{"compound": "LiBSiS4", "space_group": "I-4", "method": "PET-OMAD-S (machine-learned potential)", "bulk modulus [GPa]": 46}
{"compound": "C2H12MoN6O4", "space_group": "P21/m", "method": "r²SCAN+rVV10", "mh* (∥ b) [m_e]": 3.4, "hole effective mass mh* at 9° to the [10−1] axis [m_e]": 4.2, "m* of holes at 21° from the normal to (100) [m_e]": 7.6}
{"compound": "LiGaO2", "space_group": "Cm", "method": "HSE06", "calculated band gap [eV]": 3.34, "lab value": "LiGaO2 (Pna21): band gap 5.6 eV (powder, optical band gap)"}
{"compound": "AuAgK2Te2", "space_group": "P-6m2", "method": "r²SCAN+rVV10", "1D u_rms(K) at 0 K [angstrom]": 0.065, "1D u_rms(Ag) at 0 K [angstrom]": 0.049, "1D u_rms(Au) at 0 K [angstrom]": 0.042, "1D u_rms(Te) at 0 K [angstrom]": 0.043}